First-principles data

r²SCAN with HSE06 band edges run on orthorhombic Pd3Nb2Se8 in Pbam, nitrogen dopant on a selenium site, site 4g at 0.03 0.84 0, in the growth that favours it most finished: formation energy for EF in the middle of the band gap = 2.66 eV
DFT (PBE) run on α-VNaO3 finished: atomic volume = 14.9 Å^3/atom; vs measured: VNaO3 (Cc): volume = 13.74 Å³/atom (diffraction)
DFT (r2SCAN) run on orthorhombic NiCo2 in Immm finished: Drude plasma frequency = 7.10 eV, r.m.s. Fermi speed = 4.37 ×10⁵ m/s, resistivity–mean free path product (ρλ) = 6.02 ×10⁻¹⁶ Ω m², smallest intraband plasma frequency = 6.71 eV, largest principal value of ωp = 7.50 eV, resistivity scaling figure of merit ρλ for the best axis = 5.30 ×10⁻¹⁶ Ω m²
hybrid DFT (HSE06) run on orthorhombic Ga2IrSc in Cmcm, at 3 GPa finished: mean density of states in a window of roughly ±0.2 eV centred on EF = 0.456 states/eV per atom
DFT (r2SCAN) run on rock-salt LaSb finished: crystallographic density Dx = 6.12 g/cm³, decomposition energy ΔEd (compound minus competing phases) = -291 meV per atom, cohesive energy of the solid = 4.77 eV per atom, N(EF) = 0.06 per eV per atom; vs measured: cohesive energy = 913 kJ/mol (heats of formation)
hybrid DFT (HSE06) run on Sr2Au3AgGa4 in P-4m2 finished: mean density of states in a window of roughly ±0.4 eV centred on EF = 0.394 states/eV per atom
DFT (PBEsol) run on Cu3AsTe4 in Pmn21, +1.5% biaxial strain in the (001) plane, other dimensions held finished: mean density of states in a window of roughly ±0.4 eV centred on EF = 0.468 states/eV per atom, total energy per atom referenced to zero strain = 4.631 meV per atom, mean in-plane stress (negative in compression) = 1.924 GPa
r²SCAN with HSE06 band edges run on monoclinic Ca4GeN4 in P21/c, lanthanum dopant on a calcium site, site 4e at 0.05 0.08 0.38, in the growth that favours it most finished: formation energy for EF in the middle of the band gap = -0.16 eV
DFT (r2SCAN) run on MgTi2O2(PO4)2 in P21/c, at 600 K finished: a-axis κph within one 100 nm crystallite = 2.9 W/mK, b-axis lattice thermal conductivity of a single 100 nm grain = 2.7 W/mK, single-grain lattice thermal conductivity κl (c axis, 100 nm grain) = 2.8 W/mK
DFT (r2SCAN) run on triclinic Hf15SiO32 in P1 finished: main component Vzz of the EFG tensor at Si = 2.42 ×10²¹ V/m², ηQ(Si) = 0.76
DFT (PBEsol) run on (11-20) trigonal Zn2MgP2 surface in P-3m1, 3.9 Å film finished: surface IP = 5.10 eV
DFT-LDA run on trigonal ScMgTlCl6 in P312 finished: atomic volume = 26.0 Å^3/atom
r²SCAN+rVV10 run on monoclinic Bi2AuPtSr in P21/m finished: ⟨V_Bader⟩(Sr) = 20.9 Å^3, ⟨V_Bader⟩(Pt) = 25.2 Å^3, ⟨V_Bader⟩(Au) = 30.2 Å^3, ⟨V_Bader⟩(Bi) = 28.2 Å^3
r²SCAN-L run on trigonal TiZrHf2S8 in P3m1, neutral sulfur vacancy (site 8 of 8), 36-atom cell (remark: doubtful: the moment doesn't fit the electron count, so bands are partly filled on this k-mesh) finished: total magnetization of the cell = 1.579 μB, maximum atom-resolved spin moment = 0.268 μB
DFT (r2SCAN) run on rhombohedral YFrSe2 in R-3m, -0.8% uniaxial strain along [11-20] finished: frequency of the lowest Γ-point optical mode (negative values denote imaginary frequencies) = 47.28 cm⁻¹
DFT (r2SCAN) run on orthorhombic Ag2RuLa5 in Pbam finished: minimum La–Ru interatomic distance = 2.63 Å, minimum La–Ag interatomic distance = 3.21 Å